According to LDA, the ordered Mg₀.₅Zn₀.₅O(010) surface in Cm (5.0 Å slab) has a calculated Eg (direct) of 1.982 eV. In the lab, Mg0.5Zn0.5O (alloy, P63mc) shows a band gap of 4.5 eV (film).

According to PBE, CuZnAs in P4/nmm has an enthalpy of formation of -0.03 eV/atom.

According to r2SCAN, from the optical spectrum, Y₃AsS₂ in R3̄m has a ħω_p (Drude) of 3.72 eV.

At the r2SCAN level, Ra(ClO₂)₂ in C2/m shows a mass per unit volume of 4.63 g/cm^3, an energy relative to the most stable decomposition products of 391 meV/atom and an atomisation energy per atom of 3.07 eV/atom.

At the PBEsol level, SrZn₂Sb₂ (strontium zinc antimonide) in P3̄m1 shows a lowest zone-center optical phonon frequency (negative if imaginary) of 39.80 cm^-1.

At the r2SCAN+rVV10 level, Ba₂Zn₃Se (barium zinc selenide) in R3̄m shows a flat-surface absorptance averaged over the solar spectrum of 50 %, a quasi-static Q_LSPR (−ε1/ε2) at 633 nm of 0.04 and a spectral reflectance at 633 nm of 46 %.

According to LDA, VSb₂ (vanadium antimonide) in I4/mcm has an enthalpy of formation of -0.13 eV/atom.

According to r2SCAN, zinc-blende ZnSe in F-43m has a unit-cell parameter a of 5.665 Å, a mass per unit volume of 5.274 g/cm^3, a mean nearest-neighbour distance of 2.453 Å and a minimum Zn–neighbor distance d_min of 2.453 Å. Measurements on it find a = 5.667 Å (cubic) and a density of 5.27 g/cm³ (Irtran 4).